Reported measurements

By experiment, one obtains for Sb2Te2Se (R-3m, infrared transmission, 4.2 K) a band gap of 0.38 eV.